Task: estimate the r2SCAN, from the Fermi surface result for orthorhombic Cu3NiTi3W2 (space group #63).
Answer: mean plasma frequency 3.48 eV

Q: What does r2SCAN+rVV10 give for orthorhombic Na3PoS2 (space group #72)?
A: The bandgap calculated with spin–orbit coupling (SOC) is 0.00 eV.

Task: estimate the r2SCAN meta-GGA result for fresnoite-type barium titanium germanate (space group #100).
Answer: cell volume per atom 15.9 Å3/atom
Measurements on Ba2TiGe2O8 (Cmm2) find a volume of 15.61 Å³/atom (diffraction).

Task: estimate the HSE06 + spin-orbit coupling result for holes in orthorhombic Ba3CrO6 (space group #36).
Answer: Seebeck coefficient (1e+18 cm⁻³ doping, 600 K) 720 μV K⁻¹, Seebeck coefficient (1e+19 cm⁻³ doping, 600 K) 521 μV K⁻¹, Seebeck coefficient (1e+20 cm⁻³ doping, 600 K) 321 μV K⁻¹ and Seebeck coefficient (1e+21 cm⁻³ doping, 600 K) 108 μV K⁻¹

Task: estimate the r2SCAN + spin-orbit coupling result for tetragonal Al2Co9Ta (space group #123).
Answer: local orbital moment on Al for spin quantisation along the c axis -0.002 μ_B and orbital magnetic moment of aluminum with spins along the a axis -0.003 μ_B

Q: What does r2SCAN meta-GGA give for hexagonal CuLuO2 (space group #194) (-0.5% biaxial strain in the (10-10) plane)?
A: The static relative permittivity is 10.4.

Task: estimate the r2SCAN with HSE06 band edges result for Al on Zr's site in ZrO2 (space group Pca21) (in the growth that favours it most) (remark: further charges may be stable).
Answer: formation energy in the +1 charge state with the Fermi level at the valence band maximum 1.40 eV, formation energy in the 0 charge state with the Fermi level at the valence band maximum 2.70 eV and formation energy in the -1 charge state with the Fermi level at the valence band maximum 3.84 eV

Q: What does DD-r2SCANH give for tetragonal O8Si2TaY (space group #119)?
A: The theoretical smallest valence-to-conduction band gap at the same k-point is 6.380 eV.

Task: estimate the r2SCAN meta-GGA result for BaFe2Ga3 (space group Cmcm).
Answer: cell volume per atom 19.1 Å3/atom

Q: What does r2SCAN meta-GGA give for Hf2TiAs3 (space group P-3m1)?
A: The electronic density of states at the Fermi level N(E_F) is 0.42 per eV per atom.

Q: What does r2SCAN with HSE06 band edges give for F on S's site in CoSbS3 (space group Pnma) (site 4c at 0.28 0.25 0.21)?
A: The emission FWHM at 300 K for hole capture in charge state 0 is 0.29 eV.

Q: What does BEEF-vdW give for tetragonal platinum(II) sulfide (space group #131)?
A: The lowest zone-center optical phonon frequency (negative if imaginary) is 100.7 cm-1.

Task: estimate the vdW-DF-cx result for orthorhombic Ba4Br5Sb (space group #71).
Answer: conduction-band effective mass 0.40 m₀

Q: What does r2SCAN+rVV10 give for AgAuO2 (space group C2/m)?
A: The ΔE_hull is 51 meV/atom, the cohesive energy of the solid is 3.36 eV per atom, the mass density is 9.78 g/cm^3 and the formation enthalpy with spin-orbit coupling is -0.211 eV per atom.

Task: estimate the r2SCAN meta-GGA result for tetragonal Ni9Sc2Sn (space group #123).
Answer: average Bader volume of Sc 9.3 Å³, average Bader volume of Ni 12.9 Å³ and average Bader volume of Sn 14.7 Å³

Q: What does r2SCAN meta-GGA give for tetragonal NNb2Zr (space group #129)?
A: The r2SCAN logarithmically averaged phonon energy ħω_log is 15.9 meV, the λ_L (clean limit, r2SCAN) is 56 nm, the coherence length ξ of the defect-free superconductor calculated with the r2SCAN functional is 23 nm, the spread of SC gap Δ(k) over the FS, r2SCAN is 47 %, the electron–phonon coupling constant times mean square phonon energy in r2SCAN is 475 meV² and the J_d (clean limit) is 135 MA/cm².

Task: estimate the r2SCAN meta-GGA result for orthorhombic Ga2Ge2Ir2RuZn(102) (space group #34) (remark: may be polar).
Answer: surface energy σ 1.75 J/m²

Q: What does r2SCAN meta-GGA give for tetragonal AgCu2Pt9 (space group #123)?
A: The Pt–Cu nearest-neighbor distance is 2.72 Å, the shortest Pt–Pt distance is 2.72 Å and the Pt–Ag nearest-neighbor distance is 2.76 Å.

Q: What does r2SCAN meta-GGA give for V2CoRh6 (space group Fmmm)?
A: The per-atom electron population of the occupied V(3d) states is 3.7, the centroid of the occupied V 3d PDOS (E_F = 0) is -2.57 eV, the per-atom electron population of the occupied Co(3d) states is 7.7, the centroid of the occupied Co 3d PDOS (E_F = 0) is -2.47 eV, the per-atom electron population of the occupied Rh(4d) states is 8.2 and the centroid of the occupied Rh 4d PDOS (E_F = 0) is -2.96 eV.

Task: estimate the AMSET without the carriers' screening of phonons (r2SCAN's bands fitted to HSE06's, with spin-orbit coupling) result for triclinic ruthenium tetraphosphide (temperature: 600, bands: hse06, carriers: holes, doping: 19).
Answer: AMSET hole drift mobility at T = 600 K 45 cm² V⁻¹ s⁻¹, hole mobility μ_h at 600 K along the second-highest-mobility axis (AMSET) 29 cm² V⁻¹ s⁻¹, relative contribution of polar optical phonons to hole scattering in the pure crystal at 600 K 90 %, intrinsic hole–polar-phonon scattering rate at 600 K 41.1 per ps, hole mobility at p = 10¹⁹ cm⁻³ and 600 K (AMSET) 34 cm² V⁻¹ s⁻¹ and AMSET electrical conductivity at 600 K for a hole concentration of 10¹⁹ cm⁻³ 54 S/cm

Task: estimate the r2SCAN meta-GGA result for amorphous Fe55B19P18Zr8 alloy (remark: a learned potential made the glass).
Answer: c_v (harmonic, 100 K) 0.233 J/g·K, c_v (harmonic, 150 K) 0.333 J/g·K, c_v (harmonic, 200 K) 0.395 J/g·K, c_v (harmonic, 250 K) 0.435 J/g·K, c_v (harmonic, 300 K) 0.461 J/g·K and c_v (harmonic, 400 K) 0.492 J/g·K

Q: What does vdW-DF2 give for monoclinic Fe2Pt2V (space group #12) (remark: doubtful)?
A: The total magnetic moment per atom is 0.82 μB per atom.

Task: estimate the HSE06 hybrid DFT result for tetragonal NbZn (space group #123).
Answer: lowest zone-center optical phonon frequency (negative if imaginary) 181.7 cm-1

Q: What does DFT (PBEsol) give for tetragonal In2S4Te (space group #87)?
A: The formation energy per atom is -0.40 eV per atom.

Q: What does PET-OMat-S (machine-learned potential) give for tetragonal RuTi5 (space group #123)?
A: The cell volume per atom is 16.4 Å3/atom.

Task: estimate the r2SCAN+rVV10 with HSE06 band edges result for P4/nmm CaHCl(001) on R-3m Bi2Te2Se(0001).
Answer: valence band lineup (CaHCl measured from Bi2Te2Se) -1.65 eV and conduction band lineup (CaHCl measured from Bi2Te2Se) 2.97 eV

Task: estimate the r2SCAN+rVV10, averaged at 300 K result for hexagonal dysprosium hydroxide.
Answer: ⟨m_h*⟩ 1.23 m₀

Task: estimate the r2SCAN meta-GGA result for cubic Cr4GaMo (space group #216).
Answer: incompressibility 240 GPa

Task: estimate the r2SCAN meta-GGA result for LaIr3Ga2 (space group P6/mmm).
Answer: formation energy per atom -0.75 eV per atom

Task: estimate the r2SCAN+rVV10 result for tetragonal BaCu3Mg2 (space group #123).
Answer: density of electronic states g(E) within roughly 0.2 eV on either side of the Fermi level 0.483 states/eV per atom

Q: What does r2SCAN meta-GGA give for tetragonal CuFePd6 (space group #123)?
A: The ε_2^inter(0.5 eV) is 38, the ε_2^inter(0.75 eV) is 48, the ε_2^inter(1 eV) is 50, the ε_2^inter(1.25 eV) is 46, the ε_2^inter(1.5 eV) is 38 and the ε_2^inter(2 eV) is 23.

Q: What does DFT (PBEsol) give for hexagonal lithium arsenide(0001) (space group #194) (15.6 Å film)?
A: The surface ionization potential (IP) is 2.96 eV.